Calculated properties

| crystal | space group | theory | result | observed |
|---|---|---|---|---|
| B6 Y1 | Pm-3m, #221 | r²SCAN, harmonic | lowest Γ-point optical phonon frequency (r2SCAN, negative if imaginary) 117 cm^-1; ω_max(Γ) (r2SCAN, no LO-TO splitting) 1346 cm^-1; lowest wavenumber of the cell-doubling phonons calculated with r2SCAN (negative if imaginary) 10 cm^-1; frequency of the most unstable phonon mode from r2SCAN (negative, or 0 if all modes are stable) 0 cm^-1; r²SCAN maximum phonon frequency ω_max 1346 cm^-1; average phonon frequency ⟨ω⟩ calculated with r2SCAN 607 cm^-1 | - |
| LaAu4 | I4/mmm | r²SCAN+rVV10, harmonic | lowest Γ-point optical phonon frequency (r2SCAN, negative if imaginary) 21 cm^-1; ω_max(Γ) (r2SCAN, no LO-TO splitting) 173 cm^-1; lowest wavenumber of the cell-doubling phonons calculated with r2SCAN (negative if imaginary) -16 cm^-1; frequency of the most unstable phonon mode from r2SCAN (negative, or 0 if all modes are stable) -16 cm^-1; r²SCAN maximum phonon frequency ω_max 178 cm^-1 | - |
| Lu1 O2 Tl1 | R-3m, #166 | r²SCAN+rVV10, harmonic | lowest Γ-point optical phonon frequency (r2SCAN, negative if imaginary) 34 cm^-1; ω_max(Γ) (r2SCAN, no LO-TO splitting) 548 cm^-1; lowest wavenumber of the cell-doubling phonons calculated with r2SCAN (negative if imaginary) 13 cm^-1; frequency of the most unstable phonon mode from r2SCAN (negative, or 0 if all modes are stable) 0 cm^-1; r²SCAN maximum phonon frequency ω_max 626 cm^-1; average phonon frequency ⟨ω⟩ calculated with r2SCAN 240 cm^-1 | - |
| half-Heusler HfPtSn | - | r²SCAN, harmonic | lowest Γ-point optical phonon frequency (r2SCAN, negative if imaginary) 153 cm^-1; ω_max(Γ) (r2SCAN, no LO-TO splitting) 171 cm^-1; lowest wavenumber of the cell-doubling phonons calculated with r2SCAN (negative if imaginary) 78 cm^-1; frequency of the most unstable phonon mode from r2SCAN (negative, or 0 if all modes are stable) 0 cm^-1; r²SCAN maximum phonon frequency ω_max 194 cm^-1; average phonon frequency ⟨ω⟩ calculated with r2SCAN 136 cm^-1 | - |
| HfGeBr6 | R-3 | r²SCAN+rVV10, harmonic | lowest Γ-point optical phonon frequency (r2SCAN, negative if imaginary) -16 cm^-1; ω_max(Γ) (r2SCAN, no LO-TO splitting) 208 cm^-1; lowest wavenumber of the cell-doubling phonons calculated with r2SCAN (negative if imaginary) -21 cm^-1; frequency of the most unstable phonon mode from r2SCAN (negative, or 0 if all modes are stable) -21 cm^-1; r²SCAN maximum phonon frequency ω_max 222 cm^-1 | - |
| Li1 P1 Zn1 | F-43m, #216 | r²SCAN, harmonic | lowest Γ-point optical phonon frequency (r2SCAN, negative if imaginary) 233 cm^-1; ω_max(Γ) (r2SCAN, no LO-TO splitting) 377 cm^-1; lowest wavenumber of the cell-doubling phonons calculated with r2SCAN (negative if imaginary) 98 cm^-1; frequency of the most unstable phonon mode from r2SCAN (negative, or 0 if all modes are stable) 0 cm^-1; r²SCAN maximum phonon frequency ω_max 427 cm^-1; average phonon frequency ⟨ω⟩ calculated with r2SCAN 256 cm^-1 | highest zone-centre phonon = 363 cm⁻¹ (Raman scattering) |